| compound | symmetry | system | measured | theory | result |
|---|---|---|---|---|---|
| AgBC4N4 (silver tetracyanoborate) | P-43m | - | - | HSE06 | calculated least direct gap 6.04 eV; calculated band gap with spin-orbit coupling 5.79 eV |
| double perovskite Ca2LuNbO6 | - | - | - | HSE06 | calculated least direct gap 5.01 eV; calculated band gap with spin-orbit coupling 4.98 eV; calculated least direct gap with spin-orbit coupling 4.98 eV |
| Ba5Sb2O2 | P4/mmm | - | - | HSE06 | calculated least direct gap 0.88 eV |
| Ca4PS2Br | P2/m | - | - | HSE06 | calculated least direct gap 1.52 eV; calculated band gap with spin-orbit coupling 1.52 eV |
| LiNb3O8 (lithium triniobate) | Cm | - | LiNb3O8 (P21/c): band gap = 3.71 eV (powder, diffuse reflectance) | HSE06 | calculated least direct gap 3.88 eV; calculated band gap with spin-orbit coupling 3.83 eV |
| Cs3CeY3Se8 | R-3m | - | - | r2SCAN+rVV10 | calculated least direct gap 1.08 eV |
| K3Ce2YS6 | C2/m | - | - | HSE06 | calculated least direct gap 2.96 eV |
| CdPaPuO6 | P42nm | - | - | r2SCAN+U | calculated least direct gap 1.80 eV; calculated band gap with spin-orbit coupling 1.72 eV |
| Cs3CrBr6 | P21/c | - | - | HSE06 | calculated least direct gap 3.36 eV |
| alpha-germanium selenide | - | r2SCAN+rVV10 optimized structure | smallest direct gap = 1.21 eV (orthorhombic layered, 300 K, photoreflectance) | r2SCANh | calculated least direct gap 1.48 eV |
| TaO2F (tantalum dioxyfluoride) | P-6m2 | - | TaO2F (perovskite-type with empty A site, Pm-3m): band gap = 4.1 eV (powder, diffuse reflectance) | HSE06 | calculated least direct gap 4.93 eV |
| SrCaCd2F8 | I-4m2 | - | - | r2SCAN | calculated least direct gap 5.07 eV |